We ran HSE06 with spin-orbit coupling on AtO<sub>3</sub>H (P2<sub>1</sub>2<sub>1</sub>2<sub>1</sub>, orthorhombic) and found that its band gap with spin-orbit coupling in HSE06 is 2.77 eV, its spin splitting at the valence edge in HSE06 is 99 meV, its spin splitting at the conduction edge in HSE06 is 84 meV, its Rashba coefficient of the conduction edge in HSE06 is 0.75 eV Å, its share of the conduction edge's spins on one axis in HSE06 is 100 % and its overall share of the conduction edge's spins on one axis in HSE06 is 100 %.
We ran PET-OMAD-S (machine-learned potential) on GaP (-0.75% isotropic strain within the (001) plane) and found that its energy relative to the unstrained cell is 0.916 meV/atom and its mean in-plane stress, positive in tension is -0.953 GPa.
When Os<sub>2</sub>ErSi<sub>2</sub> (I4/mmm, tetragonal) is calculated with r²SCAN, the volume is 16.4 Å³ per atom. In the lab, it shows a volume of 16.31 Å³/atom (diffraction).
When B1 CaTe (-2% isotropic strain within the (111) plane) is calculated with GGA-PBEsol, the volume is 30.4 Å³ per atom. When unstrained CaTe (Fm-3m) is measured, the volume is 31.93 Å³/atom (diffraction).
We ran DD-r2SCANH with spin-orbit coupling on Hg<sub>5</sub>Ca<sub>7</sub>O<sub>6</sub>Br<sub>12</sub> (Pm, monoclinic) and found that its excess of the least direct gap over the band gap by DD-r2SCANH is 0.05 eV.
We ran GGA-PBEsol on tetra-auricupride (CuAu) (+1.5% isotropic strain within the (001) plane) and found that its lowest optical phonon at the zone centre (negative if imaginary) is 162.2 cm⁻¹.
We ran r²SCAN on Li2NiP2 (I-4m2) and found that its highest zone-centre line's slope with pressure is 7.72 cm⁻¹ per GPa, its highest zone-centre line's Grüneisen parameter is 1.16, its highest Raman-active line's slope with pressure is 7.72 cm⁻¹ per GPa, its least Grüneisen parameter of a zone-centre line above 50 cm⁻¹ is 1.14 and its bulk modulus under hydrostatic pressure is 81 GPa.
We ran HSEsol on wolframite InTaO4 (P2/c) and found that its computed band gap is 5.19 eV.
When AlTi<sub>2</sub>B<sub>2</sub> (R-3m, rhombohedral) is calculated with r2SCAN+rVV10, the formation energy is -0.79 eV per atom.
When 6H-PbI<sub>2</sub> is calculated with r2SCAN+rVV10, the hole mass in the heaviest direction is 1.38 mₑ, the holes' distance to the next band at their edge is 0.48 eV, the electrons' least distance to the next band, among the states near their edge is 0.01 eV, the holes' least distance to the next band, among the states near their edge is 0.08 eV, the mean mass of the heavier carrier is 1.15 mₑ and the ratio of the heavier carrier's mean mass to the lighter one's is 2.96.
When Zn<sub>2</sub>ScLiGe<sub>2</sub> (P-3m1, trigonal) is calculated with r²SCAN, the net magnetic moment is 0.00 μB per atom.
When Os<sub>4</sub>MnVTi<sub>2</sub> (I4/mmm, tetragonal) is calculated with r²SCAN, the density is 14.21 g/cm³, the energy above competing phases is 17 meV/atom, the cohesive energy is 6.72 eV/atom and the states at Fermi level is 0.29 per eV per atom.
We ran r2SCAN+rVV10 on RaSrAt4 (P21/m) and found that its density is 6.40 g/cm³ and its energy above competing phases is 37 meV/atom.
We ran r²SCAN on NiLa<sub>4</sub>N<sub>4</sub> (I4/mmm, tetragonal) and found that its density is 6.96 g/cm³, its energy above competing phases is -2 meV/atom, its cohesive energy is 5.77 eV/atom and its states at Fermi level is 0.28 per eV per atom.
When AgTl<sub>2</sub>BSe<sub>4</sub> (Cm, monoclinic) is calculated with r2SCAN+rVV10, the net magnetic moment is 0.00 μB per atom.
We ran r2SCAN+rVV10 on the (111) surface of AcH3 (Fm-3m) and found that its surface ionization energy is 3.57 eV.
We ran an optimally tuned hybrid (PBE-based) on SnHf<sub>2</sub>O<sub>6</sub> (Pnnm, orthorhombic) and found that its tuned share of exact exchange at short range is 26.0 % and its spread of the Wannier function that it's tuned on is 0.94 Å².
We ran r2SCAN+rVV10 on BiBa<sub>2</sub>Br (R-3m, rhombohedral) and found that its density is 5.53 g/cm³ and its cohesive energy is 3.82 eV/atom.
When Cr<sub>6</sub>InTl<sub>3</sub>Rb<sub>2</sub>O<sub>24</sub> (C2/m, monoclinic) is calculated with r2SCAN+rVV10, the energy above competing phases is 6 meV/atom.
We ran HSE on ScSbO<sub>3</sub> (R-3, rhombohedral) and found that its computed band gap is 3.99 eV.
When Mn<sub>3</sub>NaO<sub>4</sub> (Pm-3m, cubic) is calculated with PBE+U, the density is 4.74 g/cm³ and the states at Fermi level is 0.24 per eV per atom.
We ran r²SCAN on TaCoGa8 (Pm-3m) and found that its formation energy is -0.12 eV per atom.
When Sc<sub>2</sub>C (P-3m1, trigonal) is calculated with r2SCAN, for the best-conducting or the mean polarisation (remark: above a zero of ε1 at 1.51 eV that is too damped to count), the energy of the lowest plasmon for the best-conducting or the mean polarisation is 12.35 eV.
We ran GGA-PBEsol on Ruddlesden-Popper Ba2SnO4 (I4/mmm) (remark: without LO-TO splitting) and found that its highest zone-center phonon frequency is 605 cm⁻¹.
When ReZr<sub>6</sub>Sb<sub>2</sub> (P-62m, hexagonal) (wavelength: 633, thickness: 10) is calculated with PBEsol, for the best-conducting or the mean polarisation (remark: above a zero of ε1 at 0.63 eV that is too damped to count), the energy of the lowest plasmon for the best-conducting or the mean polarisation is 17.55 eV.
We ran r²SCAN on CoScB<sub>4</sub> (Cmmm, orthorhombic) and found that its shear modulus is 189 GPa and its Young's modulus is 447 GPa.
When MgGeAs (Imm2, orthorhombic) is calculated with GGA-PBEsol, the formation energy is -0.12 eV per atom.
When AlCoRhTa (P4mm, tetragonal) is calculated with r²SCAN, the resistivity from phonons at 300 K (in the basal plane) is 19.53 μΩ cm, the resistivity from phonons at 300 K (along c) is 14.88 μΩ cm and the electrons' mean free path at 300 K is 8.241 nm.
When Zr2N2S (P-3m1) (-1% biaxial strain in the (0001) plane) is calculated with mBJ, the computed smallest direct gap is 2.308 eV.
When AlNiSc (P-62m, hexagonal) is calculated with r²SCAN, the density is 4.61 g/cm³, the energy above competing phases is 13 meV/atom, the cohesive energy is 4.73 eV/atom and the states at Fermi level is 0.84 per eV per atom.
When YOBr (Pmmn) is calculated with r²SCAN, the density is 4.14 g/cm³ and the energy above competing phases is 63 meV/atom.
When Mg3P2 (P-3m1) is calculated with r2SCAN+rVV10, the static dielectric constant is 19.7.